First-principles data

## BaAgCdCl6 [C2]
r2SCAN+rVV10 results
energy offset ΔE to the next same-spin valence band: 0.20 eV

## baddeleyite (zirconium oxide), Ga_Zr-Ca_Zr associate
DFT-HSE06 results
remark: the host may rearrange around Ca_Zr–Ga_Zr(-1); a level of Ca_Zr–Ga_Zr may be missing
total magnetisation (charge state -1): 0 μB

## orthorhombic Ag2PbGeS4 [Ama2, no. 40], p-type transport
r2SCAN with spin–orbit coupling results
remark: The undoped crystal's own electrons and holes change the coefficient by 10 μV/K or more up to 10¹⁸ per cm³ at 900 K, and the second set's often at heavier doping and lower temperature too. Those values hang on the gap, and on giving electrons and holes the same relaxation time. r2SCAN usually makes a gap too narrow
thermopower S with 1e+18 carriers/cm³ at 600 K: 644 μV/K
thermopower S with 1e+19 carriers/cm³ at 600 K: 446 μV/K
thermopower S with 1e+20 carriers/cm³ at 600 K: 252 μV/K
thermopower S with 1e+21 carriers/cm³ at 600 K: 90 μV/K

## rock-salt bismuth monoselenide
DFT-HSE06 results
volume per atom: 28.3 Å^3/atom
lab value: volume = 26.87 Å³/atom (diffraction)

## Sr4CaAu2O8 [I4/mmm]
DFT-r2SCAN results
frequency ω of the strongest infrared-active mode: 525 cm⁻¹
integrated intensity of the strongest infrared absorption band: 2746 km/mol
ΣI_IR: 7830 km/mol
highest infrared-active longitudinal optical mode frequency: 610 cm⁻¹

## Na(110) on Ta2C(01−12) (anti-CdI2 structure)
r2SCAN+rVV10 results
ideal work of separation: 1.21 J/m^2
min(W_sep, 2γ_metal): 0.53 J/m^2
contact angle: 0 °
metal–substrate distance: 2.24 Å

## tetragonal Ba4BiTe2I [I4/mmm, no. 139]
DFT (LDA) results
calculated VBM–CBM gap: 0.25 eV

## orthorhombic BaY2ZnO5 [Pnma, no. 62]
PBE+D3 results
formation energy from the elements: -2.97 eV per atom